First-principles data

PET-MAD-S 1.6 (machine-learned potential) run on BaTi2O5 (space group Pmmn) finished: V/N = 15.0 A^3/atom [lab value: BaTi2O5 (C2): volume = 12.70 Å³/atom (293 K, diffraction)]
DFT-LDA run on MgPd2Cu (space group No. 123) finished: V/N = 13.7 A^3/atom
PET-OMat-S (machine-learned potential) run on In3NAs2 (space group P3m1) finished: V/N = 24.8 A^3/atom
DFT (PBEsol) run on Ba4Hf3ZrO12 (space group No. 123) finished: V/N = 14.4 A^3/atom
HSE06+D3 run on SiSSe (space group No. 12) finished: V/N = 28.3 A^3/atom
r2SCAN meta-GGA run on UPuFeRu (space group No. 216) finished: V/N = 16.7 A^3/atom
r2SCAN meta-GGA run on IrB (space group No. 63), (010) biaxial strain, ε = -1.5% finished: V/N = 11.3 A^3/atom
r2SCAN meta-GGA run on Sc2Ni6Al (space group No. 164) finished: V/N = 13.2 A^3/atom
PBEsol+D3(BJ) run on ordered GaSe0.25S0.75 (space group No. 8) finished: V/N = 21.0 A^3/atom
PET-OMat-S+D3(BJ) (machine-learned potential) run on CBrN (space group No. 59), at 4 GPa finished: V/N = 17.4 A^3/atom
DFT (PBEsol) run on Ba2Au4ZnGaIn2 (space group C222), +2% biaxial strain in the (001) plane finished: V/N = 24.1 A^3/atom
r2SCAN meta-GGA run on LaMgAuGa2 (space group No. 44) finished: V/N = 21.5 A^3/atom
r2SCAN meta-GGA run on Be3Al2C3 (space group No. 160) finished: V/N = 8.3 A^3/atom
r2SCAN meta-GGA run on Mn2Rh6B (space group Fm-3m) finished: V/N = 13.4 A^3/atom
DFT (PBEsol) run on Ti2MnIn (space group No. 123), at 4 GPa finished: V/N = 15.2 A^3/atom
PET-OMAD-S (machine-learned potential) run on SrPtP (space group No. 194) finished: V/N = 21.4 A^3/atom